Bi2AlI5 (P21/m) | r2SCAN+D4 | computed band gap: 1.54 eV
sodium diselenide (Na2Se2) (#194) | HSEsol | computed band gap: 1.42 eV
chalcopyrite lithium gallium telluride (#122), external pressure of 2 GPa | HSE06@PBE | computed band gap: 2.30 eV; vs experiment: LiGaTe2 (I-42d) at ambient pressure: band gap = 2.41 eV
magnesium telluride (MgTe) (#216) | DFT-HSE06 | computed band gap: 3.33 eV; vs experiment: band gap = 3.6 eV
alpha-calcium fluoride | DFT-r2SCAN | computed band gap: 8.06 eV; vs experiment: band gap = 12.0 eV
normal spinel dilithium tetrachlorozincate | DFT-HSE06 | computed band gap: 5.87 eV
PdBaPo (#194) | DFT-HSE06 | computed band gap: 0.00 eV
Ru2LaP2 (#139), at the lattice parameters of LaRu2Si2 | DFT-PBE | computed band gap: 0.00 eV; vs experiment: unstrained Ru2LaP2 (I4/mmm): band gap = 0 eV (a metal, no gap)